First-principles data

crystal  space group  case  method  remark  result  experimental value
MgCu5Al7  Imm2  -  r²SCAN  -  elastic stiffness C44 58.9 GPa; elastic stiffness C55 54.4 GPa; elastic stiffness C66 56.2 GPa  -
Co₂Al₃  P3̄m1  -  GGA-PBEsol  -  mean atomic volume 13.3 Å^3/atom  -
TeSe5  C2  interstitial H  r²SCAN+rVV10 with HSE06 band edges  -  (-/+) charge transition level above the VBM 0.70 eV; (-/+) charge transition level below the CBM 0.68 eV  -
Bi₂Ga₂Cr₂O₉  Pbam  -  r²SCAN+U shifted to the HSE06 gap  -  RI (long-wavelength limit) 2.09; high-frequency relative permittivity 4.36; optical constant n at 589 nm 2.15; Δn(λ → ∞) 0.009; 589 nm birefringence 0.011; constringence 25  -
Cu₃TeS₂  C2/m  -  r²SCAN  -  Cu 3d partial density of states at the Fermi level per eV per Cu atom 0.37; Te 5s partial density of states at the Fermi level per eV per Te atom 0.011; Te 5p partial density of states at the Fermi level per eV per Te atom 0.78; S 3p partial density of states at the Fermi level per eV per S atom 0.55  -
ordered Sr₀.₅Ca₀.₅SnTe₂  P2/m  -  r²SCAN+rVV10  -  c_v at 298 K 0.224 J/(g K)  -
Ga₃AlBSb₅  R3m  +2% equibiaxial strain in (0001)  LDA  -  N(E) within ~0.2 eV of E_F 0.047 states/eV per atom  -
MgPd₂  Pnma  -  PET-OMat-S (machine-learned potential)  -  E_f -0.60 eV per atom  -
chalcopyrite CuInTe₂  -  -  HSE  -  mean atomic volume 30.6 Å^3/atom  volume = 29.33 Å³/atom (diffraction)
BaLaPd₂Sb₂  P3̄m1  -  r²SCAN+rVV10  -  wavelength of the reflectance dip 480 nm; reflectance at the local minimum of the reflection spectrum 29 %  -
AgTaWO6  R3  electrons  HSE06 with spin–orbit coupling  -  Seebeck coefficient (1e+18 cm⁻³ doping, 300 K) -593 μV/K; Seebeck coefficient (1e+19 cm⁻³ doping, 300 K) -397 μV/K; Seebeck coefficient (1e+20 cm⁻³ doping, 300 K) -223 μV/K; Seebeck coefficient (1e+21 cm⁻³ doping, 300 K) -100 μV/K  -
HgGa₄As₄Se  R3m  at T = 600 K  r²SCAN+rVV10  -  median v_g of heat-carrying phonons along the κ_max direction 1.6 km s⁻¹; κ-weighted median phonon lifetime for transport along the most conductive direction 4.2 ps  -
CaLaFe2Ge4  P1  -  r²SCAN  -  shortest Fe–Ge bond length 2.38 Å; shortest Ca–Ge bond length 3.12 Å; shortest La–Fe bond length 3.17 Å  -
La21Mn8C12Sb7  Fm-3m  -  r²SCAN  -  mean atomic volume 23.9 Å^3/atom  volume = 23.32 Å³/atom (295 K, diffraction)
CaGeN  P4/nmm  -  HSE  -  c33 287.2 GPa; c44 56.30 GPa; ν_H 0.238; polycrystalline longitudinal elastic wave velocity v_l 6.092 km s⁻¹; v_t (polycrystal) 3.571 km s⁻¹; elastic-constant Debye temperature T_D 469.4 K  -
EuCr₂As₂  I4/mmm  -  r²SCAN  -  perceptual lightness L* 65; colour parameter a* 1; b* (CIELAB color) -2; CIELAB chroma C* 2  -
YInOSe₂  P4/nmm  -  GGA-PBEsol  -  m_e* 0.16 m_e  -
(110)-oriented Rb₂NiO₂ surface  I4/mmm  slab: large  RPBE  relaxed again to an a axis 6% longer than its try's  ΔE_H (RPBE) -0.19 eV  -
Sr₂ScNbO₆  Fm3̄m  lattice parameters set to Ba₂ScNbO₆ values  HSE  -  softest optical mode frequency at q = 0 (negative if unstable) -126.8 1/cm  -
BaZn(CO₃)₂  R3̄  free holes  r²SCAN with spin–orbit coupling  The holes are so heavy that they may hop rather than move in bands, which the calculation assumes  Seebeck coefficient (1e+18 cm⁻³ doping, 600 K) 885 μV/K; Seebeck coefficient (1e+19 cm⁻³ doping, 600 K) 687 μV/K; Seebeck coefficient (1e+20 cm⁻³ doping, 600 K) 489 μV/K; Seebeck coefficient (1e+21 cm⁻³ doping, 600 K) 289 μV/K  -
Zn₂SnS₄  I4̄  -  r²SCAN  -  mean atomic volume 22.4 Å^3/atom  -
Sr₂GeS₄  P2₁/m  -  GGA-PBEsol  -  softest optical mode frequency at q = 0 (negative if unstable) -50.87 1/cm; mean electronic dielectric constant ε_∞ 5.254; polarization-averaged long-wavelength refractive index 2.292  -
CaRh2P2  I4/mmm  -  LDA  -  softest optical mode frequency at q = 0 (negative if unstable) 104.0 1/cm  -
Zn3InAlO6  R3m  -  r²SCAN  -  in-plane (ab) electron effective mass 0.27 m_e; effective electron mass in the c direction 0.33 m_e  -
Ta₃Al  P4/mmm  lattice parameters set to V₃Al values  WC  -  N(E) within ~0.2 eV of E_F 0.472 states/eV per atom; mean carrier speed at the Fermi energy 5.280 10⁵ m/s  -
a-Ge₀.₇₄Bi₀.₂Al₀.₀₆Ox  -  -  r²SCAN+rVV10  a learned potential made the glass  harmonic c_V at 100 K 0.186 J/(g K); harmonic c_V at 150 K 0.263 J/(g K); harmonic c_V at 200 K 0.322 J/(g K); harmonic c_V at 250 K 0.369 J/(g K); harmonic c_V at room temperature 0.406 J/(g K); harmonic c_V at 400 K 0.457 J/(g K)  -
Nb6AlSn  Pm-3  -  mBEEF  -  N(E) within ~0.2 eV of E_F 1.335 states/eV per atom  -
Sr₃Pd₂Si₄  C2/m  -  r²SCAN  -  Sr 4d partial density of states at the Fermi level per eV per Sr atom 0.30; Pd 4d partial density of states at the Fermi level per eV per Pd atom 0.19; Si 3p partial density of states at the Fermi level per eV per Si atom 0.33  -
C15 NpFe₂  Fd3̄m  -  r²SCAN  -  mean atomic volume 15.7 Å^3/atom  volume = 15.19 Å³/atom (diffraction)
Ag₂Au₈Sb  P4/mmm  -  r²SCAN  -  main component V_zz of the EFG tensor at Ag 0.39 ×10²¹ V/m²; electric field gradient asymmetry η at the silver nucleus 0.00; main component V_zz of the EFG tensor at Sb 3.44 ×10²¹ V/m²; electric field gradient asymmetry η at the antimony nucleus 0.00; absolute value of the nuclear quadrupole coupling constant of antimony 45.2 MHz; highest ν_NQR(Sb) 13.6 MHz  -
ordered Ba₀.₅Ca₂.₅IrO₆  P1  -  GGA-PBEsol  -  largest on-site spin moment 1.136 μ_B  -
LiBeAs  P4/nmm  -  derived from diffusion Monte Carlo on cohesion (with LDA's fixed nodes) and from the RPA on formation and cohesion (on r²SCAN's orbitals)  -  cohesive energy missed by the RPA 0.11 eV per atom  -